DFT results

With r2SCAN+rVV10, we obtain for Rb3K2TlBr6 [C2/m] a calculated direct band gap of 4.22 eV and a calculated Eg (with SOC) of 3.92 eV. Calculations on RuPdCuGa [Pmmm] with GGA-PBEsol yield a resistivity ρ at 300 K of 16.3 uOhm cm. Calculations on sinoite (Si2N2O) (+3.6% shear strain between [100] and [001]) with HSE06+BSE yield a binding energy of the lowest zero-momentum exciton of 0.516 eV and a refractive index at 589 nm including excitonic effects of 1.861. Experiment gives unstrained Si2N2O (sinoite, Cmc21) a refractive index of 1.74 (at 589 nm, least principal value). With r²SCAN, we obtain for Fr2NaHgF6 [Fm-3m] a μ_Hg of 0.29 Bohr magnetons and a μ_F of 0.12 Bohr magnetons. With r2SCAN+rVV10, we obtain for KPt2Se3 [R-3m] (at 300 K) a cubic anharmonicity of the forces at classical thermal amplitudes as a percentage of the harmonic term of 17, a four-phonon percentage of the total scattering rate of heat-carrying phonons of 10 and a coherences' conductivity κC as a percentage of total lattice thermal conductivity of 3. Calculations on C18H28CuN6O10 [P-1] with r2SCAN+rVV10 yield a ⟨q_Bader⟩(N) of -0.64 e, a ⟨q_Bader⟩(H) of 0.26 e, a ⟨q_Bader⟩(Cu) of 1.09 e, a ⟨q_Bader⟩(C) of 0.29 e and a ⟨q_Bader⟩(O) of -0.96 e. With DD-RSH-CAM, we obtain for a vacancy on the As sublattice in CuPt-ordered Ga2AsP (remark: further charges may be stable) a (1+/0) level relative to the valence band maximum of 0.79 eV, a (1+/0) level's depth below the conduction band minimum of 1.13 eV, a (0/1-) level relative to the valence band maximum of 0.85 eV, a (0/1-) level's depth below the conduction band minimum of 1.07 eV, a (1-/2-) level relative to the valence band maximum of 1.60 eV and a (1-/2-) level's depth below the conduction band minimum of 0.32 eV. Calculations on the WO3 (11-26) surface [R-3c] (terminated by half a layer of O over half a layer of W, half a layer of O and O, from the bulk band edges) with HSE yield a surface ionization potential (IP) of 9.18 eV. Calculations on holes in Ba2HfSe4 [I4/mmm] with HSE06 with spin–orbit coupling yield a thermopower at 300 K for a doping level of 1e+18 cm⁻³ of 582 μV/K, a thermopower at 300 K for a doping level of 1e+19 cm⁻³ of 386 μV/K, a thermopower at 300 K for a doping level of 1e+20 cm⁻³ of 207 μV/K and a thermopower at 300 K for a doping level of 1e+21 cm⁻³ of 83 μV/K. Calculations on BaMg2Ge [P4/nmm] with r²SCAN yield a first-neighbor distance r(Mg–Ge) of 2.81 Å and a first-neighbor distance r(Ba–Ge) of 3.45 Å. With r2SCAN+U, we obtain for Ca6Co3ScO12 [C2] a shear elastic modulus of 77.7 GPa, a Young's modulus of elasticity of 197 GPa, a Poisson's ratio of 0.27, a crystallographic density Dx of 4.35 g/cm³, a bulk modulus −V(∂P/∂V) of 142 GPa and a universal elastic anisotropy (AU) of 0.31. Calculations on BiNb3O9 [P2_1/m] with r²SCAN yield a heat of formation of -2.61 eV per atom. With r²SCAN, we obtain for the Mn4N3 (100) surface [I4/mmm] an E_surf of 0.85 J m-2. With HSE, we obtain for Mn on Ga's site next to a vacancy of N in wurtzite GaN [P63mc] a (0/1-) level relative to the valence band maximum of 3.08 eV and a (0/1-) level's depth below the conduction band minimum of 0.12 eV. Calculations on ScHfIrPd [F-43m] with r²SCAN yield a first-neighbor distance r(Hf–Ir) of 2.83 Å, a first-neighbor distance r(Sc–Ir) of 2.83 Å and a first-neighbor distance r(Sc–Pd) of 2.83 Å. With r²SCAN, we obtain for a neutral Al-on-Ga antisite (next to 4 N) in Ga2Al4N5As [Cm] (24-atom cell) a density of states within about 0.4 eV of the Fermi energy of 0.030 states/eV per atom. With r²SCAN, we obtain for TiNbMoPd [P4mm] a (ρλ)_max (worst transport axis) of 11.3 ×10⁻¹⁶ Ω m². Calculations on electrons in ZnGeN2 [P21/c] with HSE06 with spin–orbit coupling yield a thermopower at 900 K for a doping level of 1e+18 cm⁻³ of -448 μV/K, a thermopower at 900 K for a doping level of 1e+19 cm⁻³ of -255 μV/K and a thermopower at 900 K for a doping level of 1e+20 cm⁻³ of -96 μV/K. Calculations on InAlO3 [Pnma] with r²SCAN yield an avg. on-site spring constant k of In of 258 N/m, an avg. on-site spring constant k of Al of 298 N/m and an avg. on-site spring constant k of O of 236 N/m. Calculations on Fr2LiAsO4 [Cmc21] with r²SCAN yield a conduction-band density-of-states effective mass of 0.36 m₀, an effective density of states in the conduction band at 300 K of 5.3e+18 cm⁻³, a gap to the next-higher conduction band of 1.89 eV, a hole effective mass of 6.1 m₀, a DOS effective mass m*_DOS (holes) of 9.5 m₀ and an effective density of states for holes at T = 300 K of 7.3e+20 cm⁻³. Calculations on paraguanajuatite (Bi2Se3) (-1.5% uniaxial strain along [0001]) with PET-OMAD-S+D3(BJ) (machine-learned potential) (remark: without LO-TO splitting) yield a highest optical phonon frequency at Γ of 184 cm^-1. As measured, unstrained Bi2Se3 (R-3m) has a highest zone-centre phonon of 174.5 cm⁻¹ (single crystal, Raman scattering). Calculations on CaYAl6 [Pmm2] with r²SCAN yield a C44 of 48.2 GPa, a C55 of 46.3 GPa and a C66 of 45.0 GPa. With r²SCAN, we obtain for ScHfPt4In2 [P-6m2] an interband ε2 averaged over 800–2500 nm of 23. With r2SCAN+rVV10 with HSE06 band edges, we obtain for Pnma ZrGe(110) on I-42d MgGeAs2(110) (remark: this method failed a lab check: a barrier's change between two metals on one substrate) a Schottky barrier Φn of 0.76 eV and a Schottky barrier Φp of 0.75 eV.